| formula | space group | case | functional | remark | result | expt. |
|---|---|---|---|---|---|---|
| Bi₂Se₃ | C2/m | - | r2SCAN+D3(BJ) | - | calculated Eg (direct) 0.653 eV | Bi2Se3 (trigonal layered, R-3m): band gap = 0.2 eV (optical measurement) |
| KFrF₂ | R3̄m | -2.4% biaxial strain in the (0001) plane | PBEsol | - | lowest ω_opt(Γ) (< 0 if imaginary) 64.45 1/cm; average high-frequency dielectric constant 2.449; n∞ (orientational average) 1.565; optical anisotropy Δn (ne − no) -0.041 | - |
| HfCa₂O₄ | Pbam | Pm substituting for Ca, in the growth that favours it most | r2SCAN with HSE06 band edges | further charges may be stable | defect formation energy at mid-gap -1.60 eV | - |
| CsDyMo2O8 | P2/c | - | r2SCAN | - | high-frequency edge of the phonon DOS 970 1/cm; centroid of the phonon DOS 356 1/cm; Debye characteristic temperature from the first moment of the phonon spectrum 683 K; largest gap in the phonon spectrum 240 1/cm; vibrational zero-point energy 66.2 meV atom⁻¹; heat capacity per unit mass at constant volume and 298 K 0.370 kJ/(kg K) | - |
| ScK₂CsCl₆ | R3 | - | r2SCAN+rVV10 | - | ab-plane hole mass 21 mₑ; hole effective mass along the c axis 19 mₑ | - |
| zinc blende GaN | F4̄3m | +1.5% shear strain between [110] and [001] | PBEsol | without LO-TO splitting | maximum zone-center phonon frequency (no LO-TO splitting) 539 1/cm | unstrained GaN (F-43m): highest zone-centre phonon = 552 cm⁻¹ |
| V4Fe2NiPtSn4 | I-4 | - | HSE06 | - | calculated Eg (direct) 1.266 eV; G_VRH 40.04 GPa; VRH Young's modulus 111.3 GPa; elastic stiffness constant C11 267.8 GPa; elastic stiffness constant C12 119.7 GPa; elastic stiffness constant C13 115.7 GPa | - |
| Be₂TlKCl₆ | C2/c | - | r2SCAN+rVV10 | - | Vzz(Be) 0.97 ×10²¹ V/m²; (Vxx − Vyy)/Vzz at the Be site 0.07; Be quadrupolar coupling magnitude 1.25 MHz; maximum beryllium nuclear quadrupole resonance (NQR) frequency 0.624 MHz | - |
| CdBeSi₂As₄ | I4̄ | - | r2SCAN with spin–orbit coupling | - | intrinsic S at 900 K -145 μV K⁻¹ | - |
| Rb2CdGeO4 | I-4 | - | LDA | doubtful | hole eff. mass (directional harmonic avg.) 3.772 mₑ | - |
| InAg₅Au₆ | Immm | - | PBEsol | - | Debye characteristic temperature from elastic data 176.4 K | - |
| AgRh₂Ca₂ | C2/m | - | rev-vdW-DF2 | - | DOS near EF (about ±0.4 eV) 0.712 states/eV per atom | - |
| NiMnSc₆ | P2₁/m | - | r2SCAN | - | net magnetic moment μ 0.01 μ_B/atom | - |
| BaCuF6 | R-3m | - | r2SCAN | - | ρ_calc 4.78 g/cm^3 | - |
| Pb₃GeS₂Se₂ | Cmmm | - | HSE06 | - | E_onset (α = 10 μm⁻¹) 1.625 eV; reflectance (589 nm) 49.44 %; RI at 589 nm 5.327; Im(ñ) at 589 nm 1.453; RI at 193 nm 0.784; Im(ñ) at 193 nm 1.733 | - |
| Ag₂PtPd₅ | P2/m | - | r2SCAN | - | lowest ω_opt(Γ) (< 0 if imaginary) 57.84 1/cm | - |
| TiTaO4 | I41md | - | r2SCAN+U | - | bulk modulus K 225 GPa | - |
| AlGaCuHf | Pmmm | - | r2SCAN | - | unit-cell parameter a 3.921 angstrom; length of lattice vector b 3.948 angstrom; unit cell dimension c 4.054 angstrom | - |
| BaLi₄Se₃ | R3̄m | (101̄7) surface plane | r2SCAN+rVV10 | - | E_surf 0.46 J m-2 | - |
| Ti₃SrO₇ | P2₁/m | +1% uniaxial strain along [100] | evGW0@r2SCAN | - | calculated bandgap 4.84 eV | - |
| CoAl(110) deposited on Co2Si-structured Ni₂Si(100) | - | - | r2SCAN+rVV10 | - | reversible work per unit area to separate the interface into two free surfaces 3.72 J m-2; metal–substrate work of adhesion Wa (not exceeding 2σ_metal) 3.72 J m-2; Young contact angle θY 67 deg; interfacial separation 1.72 angstrom | - |
| In₂YCaTe₄ | P2/m | - | r2SCAN+rVV10 | - | C11 59.5 GPa; C12 21.7 GPa; C13 26.8 GPa; C22 60.0 GPa; C23 29.0 GPa; C33 71.3 GPa | - |
| C₁₂H₁₁NO₇ | P1̄ | - | r2SCAN+rVV10 | - | nearest-neighbour C–H distance 1.08 angstrom; nearest-neighbour C–O distance 1.21 angstrom; nearest-neighbour O–N distance 1.23 angstrom; C–C nearest-neighbor distance 1.38 angstrom | - |
| Al₁₃Fe₃ | R3c | - | r2SCAN | - | imaginary part of the interband dielectric function at 3 eV 27; imaginary part of the interband dielectric function at 5 eV 11 | - |